DFT results

[a Pourbaix diagram (r2SCAN+rVV10, with tabulated energies of ions and oxides)] Bi2TeSe2 (Pnma): maximum percentage of non-O, non-H atoms lost to dissolution or gas evolution at pH 1 from −0.7 to 0.7 V = 100 %, volume of O-bearing solid corrosion products normalised to the parent volume where the parent is least stable in the −0.7 to 0.7 V window at pH 1 = 0.0, highest energy above the Pourbaix hull at pH 1 for potentials from −0.7 to 0.7 V = 0.61 eV/atom
[a Pourbaix diagram (r2SCAN, with tabulated energies of ions and oxides)] defect chalcopyrite HgGa2Se4 (I-4): maximum percentage of non-O, non-H atoms lost to dissolution or gas evolution at pH 1 from −0.7 to 0.7 V = 86 %, volume of O-bearing solid corrosion products normalised to the parent volume where the parent is least stable in the −0.7 to 0.7 V window at pH 1 = 0.0, highest energy above the Pourbaix hull at pH 1 for potentials from −0.7 to 0.7 V = 0.65 eV/atom